We ran G0W0 with spin-orbit coupling on WSeS [P-6m2] and found that its calculated bandgap is 1.11 eV. In experiments on WSeS (P3m1), the optical gap is 1.9 eV (film, 1 layer, 0 K, photoluminescence).

When a two-dimensional crystal of Ni2AsSe2 (2L, θ = 180°, Se atop As) is calculated with HSE06+D3(BJ), the calculated bandgap is 0.00 eV.

We ran HSE06 on the random-alloy phase of Cu2Cd0.917Mg0.083SiSe4 [Pmn21] and found that its calculated bandgap is 1.61 eV.

We ran r²SCANh on Rb2CuAl3Te6 [C2/c] and found that its calculated bandgap is 2.75 eV.

When Sr2PtTeO6 [C2/m] is calculated with PBEsol, the calculated bandgap is 1.31 eV.

We ran r²SCAN+rVV10 on YInI4 [C2/m] and found that its calculated bandgap is 1.40 eV.

When CoNi5O8 [F-43m] ((111) plane strained biaxially by +1%) is calculated with r²SCAN, the calculated bandgap is 0.00 eV.

We ran r²SCAN+SOC on HfTiZr4Si4 [P4/m] (-1% biaxial strain in the (001) plane) and found that its calculated bandgap is 0.00 eV.

We ran r²SCAN on SrZrN2 [R-3m] (+2.4% biaxial strain in the (0001) plane) and found that its calculated bandgap is 0.72 eV.

We ran G0W0 from HSE06 with spin-orbit coupling on B1 MnO (after r2SCAN+U structural relaxation) and found that its calculated bandgap is 3.67 eV. As measured, it has a band gap of 4.1 eV (powder, O K-edge x-ray emission and absorption).

When La2Pd5Sn3 [Ibam] is calculated with r²SCAN, the calculated bandgap is 0.00 eV.

When CdP2 [I4122] is calculated with AM05, the calculated bandgap is 0.77 eV. In the lab, CdP2 (P43212) shows a band gap of 2.02 eV (single crystal, 293 K).